{"compound": "Ag1 Al2 Cu1", "space_group": "P3m1, no. 156", "method": "EAM (force field)", "remark": "doubtful: it relaxed to a cell whose proportions differ from the given one's by over 8%", "shear modulus (Hill average) [GPa]": 30.84, "Young's modulus (Hill average) [GPa]": 83.99, "elastic constant C11 [GPa]": 163.5, "elastic constant C12 [GPa]": 93.83, "elastic constant C13 [GPa]": 71.34, "elastic constant C33 [GPa]": 125.8}
{"compound": "C1 Cd1 Ti3", "space_group": "Pm3̄m, no. 221", "measured": "a = 4.229 Å (cubic antiperovskite)", "method": "DFT-PBEsol", "density [g/cm³]": 6.049, "mean distance to the nearest neighbour [Å]": 2.269, "lattice constant a [Å]": 4.190, "mean distance from the Cd site to its 12 nearest neighbours [Å]": 2.963}
{"compound": "La1 P2 Ru2", "space_group": "I4/mmm, no. 139", "method": "DFT-r2SCAN", "density of states within about 0.2 eV of the Fermi level [states/eV per atom]": 0.520, "Drude plasma energy (mean over directions) [eV]": 4.357, "Drude plasma energy (in the basal plane) [eV]": 3.887, "Drude plasma energy (along c) [eV]": 5.170, "resistivity times mean free path, ρλ (mean over directions) [10⁻¹⁶ Ω m²]": 13.78, "resistivity times mean free path, ρλ (in the basal plane) [10⁻¹⁶ Ω m²]": 18.55}
{"compound": "Ac3 Cu1 Ge1 O7", "space_group": "P6₃, no. 173", "method": "DFT-r2SCAN", "largest longitudinal piezoelectric stress coefficient [C/m²]": 0.29, "largest longitudinal piezoelectric strain coefficient [pC/N]": 1.6, "largest longitudinal piezoelectric voltage coefficient [mV m/N]": 10.3, "largest piezoelectric shear coefficient [pC/N]": 3.3, "hydrostatic piezoelectric coefficient [pC/N]": 1.9, "largest coupling of a longitudinal thickness vibration [%]": 0.3}
{"compound": "matlockite-type bismuth oxyiodide", "method": "r2SCAN+rVV10", "hole mass in the heaviest direction [mₑ]": 8.50, "holes' distance to the next band at their edge [eV]": 0.17, "electrons' least distance to the next band, among the states near their edge [eV]": 0.63, "holes' least distance to the next band, among the states near their edge [eV]": 0.00, "mean electron mass within the layers [mₑ]": 0.21}
{"compound": "rhombohedral sodium azide", "method": "mBJ", "electron effective mass [electron masses]": 2.01}
{"compound": "Ni1 Sc1", "space_group": "Pm3̄m, no. 221", "method": "DFT (LDA)", "density of states within about 0.4 eV of the Fermi level [states/eV per atom]": 0.671}
{"compound": "Al1 Ce1 Ni2 U1", "space_group": "Cmmm, no. 65", "method": "DFT-r2SCAN", "formation energy [eV per atom]": -0.32}
{"compound": "hcp gold", "space_group": "P6₃/mmc, no. 194", "method": "DFT-r2SCAN", "remark": "doubtful", "density of states within about 0.4 eV of the Fermi level [states/eV per atom]": 0.285}
{"compound": "Ni1 O3 V1", "space_group": "P1̄, no. 2", "method": "DFT-r2SCAN", "magnetisation [T]": 0.00, "lead of parallel spins over the best other order [meV per magnetic atom]": -42.3}
{"compound": "CeThN2", "space_group": "P4/nmm", "method": "DFT-r2SCAN", "largest atomic moment [μB]": 0.64, "magnetisation [T]": 0.14, "size of the spin polarisation at Fermi level [%]": 38, "lead of parallel spins over the best other order [meV per magnetic atom]": 1}
{"compound": "3C-aluminum nitride", "measured": "AlN (F-43m): static permittivity = 8.07 (film, from the ellipsometric dielectric function)", "method": "DFT-r2SCAN", "static dielectric constant": 8.0}
{"compound": "wurtzite beryllium telluride", "measured": "BeTe (zinc blende, F-43m): band gap = 2.8 eV (300 K, indirect, optical reflection)", "method": "DFT (LDA)", "computed band gap [eV]": 2.07}
{"compound": "Al3 Ga1 N4", "space_group": "I4̄2m, no. 121", "system": "(100) plane strained biaxially by -4.5%, remaining dimensions unchanged", "method": "DFT-PBEsol", "energy relative to the unstrained cell [meV/atom]": 65.51, "mean in-plane stress, positive in tension [GPa]": -23.76}
{"compound": "Ge2 S1 Se1", "space_group": "P2₁/m, no. 11", "system": "nanosheet, 1 layer thick", "method": "rev-vdW-DF2", "remark": "doubtful", "cleavage energy [J/m²]": 0.49}
{"compound": "Al1 Y2", "space_group": "Pnma, no. 62", "method": "DFT-r2SCAN", "spin polarisation of the current, negative for the minority spin [%]": 0.0, "lowest plasma frequency of any direction [eV]": 2.09, "highest plasma frequency of any direction [eV]": 2.55, "resistivity times mean free path [10⁻¹⁶ Ω m²]": 25.5, "resistivity times mean free path, along the best axis [10⁻¹⁶ Ω m²]": 22.1, "resistivity times mean free path, along the worst axis [10⁻¹⁶ Ω m²]": 31.9}
{"compound": "Mo1 Na4 O5", "space_group": "C2/m, no. 12", "method": "r2SCAN+rVV10", "magnetic moment [μB per atom]": 0.00}
{"compound": "zinc-blende boron nitride", "system": "under uniaxial strain of +3.6% in the [001] direction, other dimensions fixed", "measured": "BN (hexagonal (layered), P63/mmc): smallest direct gap = 6.42 eV (film, 300 K, photocurrent excitation spectroscopy)", "method": "GW (G₀W₀@PBE)", "computed smallest direct gap [eV]": 10.65}
{"compound": "Ba1 Ni1 S3 V1", "space_group": "Cmcm, no. 63", "system": "non-spin-polarized", "method": "DFT-r2SCAN", "formation energy [eV per atom]": -1.26}
{"compound": "Hg1 O2 Rb2", "space_group": "I4/mmm, no. 139", "method": "DFT-PBE", "hole mass (harmonic mean over directions) [m_e]": 2.174}
{"compound": "scheelite-type lead molybdate", "method": "DFT (LDA)", "electron effective mass [electron masses]": 0.88}
{"compound": "Cs1 F6 Pb2 Rb1", "space_group": "Pmc2₁, no. 26", "method": "DFT-r2SCAN", "computed least direct gap [eV]": 4.18}
{"compound": "molybdenum pentoxide", "space_group": "P1̄, no. 2", "method": "r2SCAN+rVV10", "formation energy [eV per atom]": -2.01}
{"compound": "Au2 Hf1 In1", "space_group": "Fm3̄m, no. 225", "method": "DFT-r2SCAN", "computed band gap [eV]": 0.00}
{"compound": "Cl1 Ga2 P1 S1", "space_group": "P3m1, no. 156", "method": "r2SCAN+D4", "volume [Å³ per atom]": 22.2}
{"compound": "alpha-GeTe", "space_group": "R3m", "system": "at 1 GPa", "method": "DFT-r2SCAN", "change in volume [%]": -2.957}
{"compound": "cesium ferrate", "space_group": "C2/m, no. 12", "method": "r2SCAN+U", "computed least direct gap [eV]": 2.18}
{"compound": "Ru6 Sb3 Ti5", "space_group": "R3m, no. 160", "method": "r2SCAN, from the Fermi surface", "mean plasma frequency [eV]": 1.79}
{"compound": "bismuth tellurochloride", "space_group": "P6₃mc, no. 186", "system": "nanosheet, 3 ML", "method": "r2SCAN+D3(BJ)", "cleavage energy [J/m²]": 0.34}
{"compound": "Fe1 Nb2 Pt3", "space_group": "R3̄m, no. 166", "method": "DFT-r2SCAN", "remark": "not the ground state; doubtful: it includes the strain energy of another functional's geometry", "formation energy [eV per atom]": -0.34}
{"compound": "Mo1 N2 Nb1", "space_group": "P6̄m2, no. 187", "system": "(112̄0) facet, 5.9 Å slab", "method": "DFT-PBE", "density of states within about 0.2 eV of the Fermi level [states/eV per atom]": 0.459}
{"compound": "Rb2SnTe5", "space_group": "I4/mcm", "method": "r2SCAN+rVV10", "magnetic moment [μB per atom]": 0.00}